Simulation summary

YVSbO6 (space group Cc) was studied in DFT-HSE06, where its calculated band gap equals 2.85 eV.
tetragonal LaAgOSe (space group P4/nmm, #129) (under uniaxial strain of +2% in the [001] direction, other dimensions fixed) was studied in DFT-HSE06, where its calculated band gap equals 2.12 eV.
Within GW (G0W0@r2SCAN), thiogallate-type CdAl2Se4 is found to have a calculated band gap of 3.71 eV. In the lab, CdAl2Se4 (I-4) shows a band gap of 3.08 eV (13 K, optical energy gap).
CsYGeS4 (space group P21/m) was studied in r2SCAN+rVV10, where its calculated band gap equals 2.53 eV.
Within DFT-HSE06, monoclinic Sr2LuTaN4 (space group P2/c, #13) is found to have a calculated band gap of 1.70 eV.
monoclinic C8H18N2Te4 (space group C2/m, #12) was studied in DD-RSH-CAM, where its calculated band gap equals 2.23 eV.
Within DFT-HSE06, orthorhombic BaBe2(BO3)2 (space group Fddd, #70) is found to have a calculated band gap of 7.37 eV.
hexagonal NaBaP (space group P-62m, #189) was studied in DFT (LDA), where its calculated band gap equals 0.67 eV.
Within DFT-HSE06, rhombohedral V3O3(PO4) (space group R3m, #160) is found to have a calculated band gap of 2.80 eV.
monoclinic TiVMo2N4 (space group P2/m, #10) was studied in DFT-r2SCAN, where its calculated band gap equals 0.00 eV.
Within DFT-HSE06, tetragonal TlAgZn2Se4 (space group I-42m, #121) is found to have a calculated band gap of 0.87 eV.
YBiO3 (space group R-3) (at 2 GPa) was studied in DFT (LDA), where its calculated band gap equals 2.55 eV. In experiments on YBiO3 (defective fluorite-type cubic, Fm-3m), the smallest direct gap is 3.6 eV (film, spectroscopic ellipsometry and optical transmission).
Within GW (G0W0@r2SCAN), monoclinic InAlTe3 (space group Cc, #9) is found to have a calculated band gap of 1.91 eV.
Ag(NH3)2F·2NH3 (space group Pnna) was studied in DFT-HSE06, where its calculated band gap equals 4.45 eV.
trigonal BaNpTiO6 (space group P-31c, #163) was studied in DFT-HSE06, where its calculated band gap equals 3.51 eV.
Within DFT-HSE06, Fr2AgBiI6 (space group Fm-3m) is found to have a calculated band gap of 1.39 eV.
Within DFT-PBEsol, KAgZnSeS (space group P-1) (on the lattice of KAgCdSeS) is found to have a calculated band gap of 1.76 eV.
tetragonal Cs4VS4 (space group P42/nmc, #137) was studied in r2SCAN+rVV10, where its calculated band gap equals 0.31 eV.
tetragonal ordered Sc0.75Ga0.25N (space group I4/mmm, #139) (keeping the Sc3InN4 lattice) was studied in r2SCANh, where its calculated band gap equals 1.67 eV.
Within DFT-HSE06, orthorhombic NdLuF6 (space group Pmc21, #26) (remark: 4f levels left out) is found to have a calculated band gap of 9.77 eV.
Within GW (G0W0@r2SCAN), wurtzite-derived Mg2SbN3 is found to have a calculated band gap of 2.98 eV.
Within DFT-HSE06, orthorhombic LuPb (space group Cmcm, #63) is found to have a calculated band gap of 0.00 eV.
Within DFT-HSE06, tetragonal SrCaRu2Si2 (space group P4mm, #99) is found to have a calculated band gap of 0.00 eV.
orthorhombic Ca2CdSbBi (space group Cmc21, #36) (keeping the Ca2MgSbBi lattice) was studied in DFT-r2SCAN, where its calculated band gap equals 0.53 eV.